We ran DFT-r2SCAN on half-Heusler HfPdSn [F-43m] and found that its theoretical band gap is 0.45 eV. When monoclinic CrSbBi [C2/m, No. 12] is calculated with DFT-HSE06, the theoretical band gap is 0.00 eV. When monoclinic Co3Cu5Sr6Ba2O24 [P2, No. 3] is calculated with DFT-HSE06, the theoretical band gap is 0.00 eV. We ran LAK on rhombohedral AlGaIn2P4 [R3m, No. 160] ((0001) in-plane biaxial strain of -1.6%) and found that its theoretical band gap is 1.84 eV. As measured, unstrained Al0.25Ga0.25In0.5P (alloy, F-43m) has a band gap of 2.25 eV (disordered alloy, at direct-indirect crossover composition). When triclinic Mg2Li2Si4O11 [P-1, No. 2] is calculated with DFT-HSE06, the theoretical band gap is 6.96 eV. We ran DFT-HSE06 on monoclinic Ga2Ca3As4 [C2/c, No. 15] and found that its theoretical band gap is 1.23 eV. When monoclinic VHfSeTe3 [Pm, No. 6] is calculated with DFT-r2SCAN, the theoretical band gap is 0.00 eV. When orthorhombic MoCrAs2 [Pmc21, No. 26] is calculated with HSEsol, the theoretical band gap is 0.00 eV. When wurtzite-stannite Cu2ZnGeS4 [Pmn21] is calculated with DFT-HSE06, the theoretical band gap is 1.78 eV. As measured, it has a band gap of 2.14 eV (wurtz-stannite, indirect, E parallel to b, extrapolated to 0 K, polarised optical absorption). When LiLaBe2H8 [P-3] is calculated with DFT-r2SCAN, the theoretical band gap is 3.72 eV. We ran TASK on trigonal Lu3PBi2 [P-3m1, No. 164] ((0001) in-plane biaxial strain of -2.25%) and found that its theoretical band gap is 0.00 eV. We ran DFT-PBEsol on monoclinic SnSc6GeS4 [C2/m, No. 12] (uniaxially strained by +2% along [010], zero transverse strain) and found that its theoretical band gap is 0.00 eV. We ran r2SCAN+rVV10 on tetragonal AgTiMg4 [P4/mmm, No. 123] (keeping the Mg4ScAg lattice) and found that its theoretical band gap is 0.00 eV. We ran DFT-r2SCAN on the (110) surface of Ti4IrAu [P4/mmm] (4.3 Å film) and found that its theoretical band gap is 0.00 eV. When YSAG (yttrium scandium aluminum garnet) (geometry optimized with r2SCAN) is calculated with G₀W₀@PBE, the theoretical band gap is 6.77 eV. Experiment gives it a band gap of 6.0 eV (garnet, 298 K). We ran DFT-HSE06 on orthorhombic VBa2O3F [Pmmn, No. 59] and found that its theoretical band gap is 2.63 eV. When Li2AcNpF8 [I-4] is calculated with r2SCAN+U, the theoretical band gap is 3.03 eV. We ran DFT-HSE06 on MgCd3S4 [P-43m] and found that its theoretical band gap is 2.65 eV. We ran DFT-HSE06 on tetragonal Na5AsO4Te [P4/nmm, No. 129] and found that its theoretical band gap is 3.36 eV. When monoclinic TaAl2KO6 [C2/m, No. 12] is calculated with DFT-HSE06, the theoretical band gap is 4.39 eV. We ran HSE06+D3(BJ) on rhombohedral La2SeF2Cl2 [R-3m, No. 166] (-1.2% uniaxial deformation along [1-100]) and found that its theoretical band gap is 3.61 eV. When triclinic WSrN3 [P1, No. 1] is calculated with r2SCAN+rVV10, the theoretical band gap is 1.37 eV. When monoclinic Rh2MnNa3Se6 [C2/m, No. 12] is calculated with DFT-HSE06, the theoretical band gap is 0.08 eV. We ran DFT-HSE06 on monoclinic Ti6Ca2O11N2 [Cm, No. 8] and found that its theoretical band gap is 3.60 eV. We ran DFT-HSE06 on orthorhombic PtCuWV [Pmmm, No. 47] and found that its theoretical band gap is 0.00 eV. When orthorhombic Al2InNP2 [Imm2, No. 44] (P = 4 GPa) is calculated with MN15, the theoretical band gap is 3.33 eV. When orthorhombic Ca2MgAsBi [Cmc21, No. 36] is calculated with evGW@r2SCAN, the theoretical band gap is 1.78 eV. When hexagonal Co3Ru(11-20) [P-6m2, No. 187] (7.7 Å thick layer) is calculated with HISS, the theoretical band gap is 0.00 eV. We ran DFT-HSE06 on monoclinic GaNaAs [C2/m, No. 12] ((001) in-plane biaxial strain of -2%) and found that its theoretical band gap is 0.88 eV. When trigonal magnesium tantalate (MgTa2O6) [P321, No. 150] is calculated with DFT-HSE06, the theoretical band gap is 5.13 eV. In the lab, MgTa2O6 (P42/mnm) shows a band gap of 4.28 eV (absorption edge in optical transmission). We ran r2SCAN+D3(BJ) on trigonal HfSeS [P-3m1, No. 164] (2:2 superlattice) and found that its theoretical band gap is 1.05 eV. We ran DFT-HSE06 on monoclinic CdAg2GeSe4 [Pc, No. 7] and found that its theoretical band gap is 1.27 eV.